Calculated properties

Formula & Space group & System & Functional & Remark & Volume [Å³/atom] & experiment \\
\hline
RbPO3 & Cmcm & - & r2SCAN & - & 18.7 & RbPO3 (P21/c): volume = 16.50 Å³/atom (diffraction) \\
Si2 W1 Zr2 & P4/mbm & +2.4% biaxial strain parallel to (001) & PBEsol & - & 17.1 & - \\
Cl6 Cr1 In1 Rb1 & C2 & - & r2SCAN+U+rVV10 & - & 29.5 & - \\
Ca2 Ir3 P4 Rh1 & P-4m2 & - & r2SCAN & - & 16.1 & - \\
Al6 As5 Ga4 P2 Sb3 & C2 & - & MACE-MPA-0 (machine-learned potential) & - & 24.6 & - \\
In3 Pu1 & Pm-3m & - & r2SCAN & - & 25.1 & - \\
C1 I2 Lu2 & P-3m1 & - & r2SCAN+rVV10 & - & 25.2 & - \\
Cd1 Cs1 Cu1 S2 & Cmme & - & r2SCAN+rVV10 & - & 26.3 & - \\
A15 Nb3Al & Pm-3n & - & PBE & - & 17.5 & - \\
O23 Ti12 & C2/m & - & PBEsol & - & 11.2 & - \\
tetragonal Cu2CdGeSe4 & - & uniaxial strain ε = +1.2% along [110] & PBEsol & - & 22.7 & - \\
Ca1 N3 Nb1 O3 Sc1 Ta1 & R3 & - & HSE06 & - & 12.0 & - \\
BaAu2O4 & I41/a & -1.2% uniaxial strain along [001] & WC & - & 15.1 & unstrained BaAu2O4 (I41/a): volume = 15.14 Å³/atom (diffraction) \\
As1 Ba1 Hg1 K1 & F-43m & - & r2SCAN+rVV10 & - & 31.4 & - \\
Co3NiCu2 & P4mm & - & PBEsol & - & 10.7 & - \\
Au4 Nb1 & I4/m & uniaxial strain ε = -2.4% along [001] & HSE06 & - & 17.2 & - \\
Al2 F9 In3 & R-3c & - & r2SCAN & - & 15.9 & - \\
C49H26 & P1 & - & r2SCAN+rVV10 & - & 9.9 & volume = 10.42 Å³/atom (120 K, diffraction) \\
Al5 As3 N1 P1 & R3m & under 3 GPa pressure & r2SCAN & - & 19.1 & - \\
Hf5Si3N & P63/mcm & - & r2SCAN & - & 16.2 & - \\
Al3 Ir1 Ta2 & P63/mmc & - & r2SCAN & - & 15.2 & - \\
Ge0.733Y0.267Te & Fm-3m & random alloy & r2SCAN+rVV10 & The cell didn't keep the structure that is given, since its atoms moved up to 1.3 Å from their sites, so its values are those of a distorted form & 28.9 & - \\
Br3 K1 Mg1 & Pnma & - & r2SCAN & - & 28.7 & - \\
As2 Ba1 O11 Ta2 & R-3m & +2.4% biaxial strain parallel to (11-20) & r2SCAN & - & 16.1 & - \\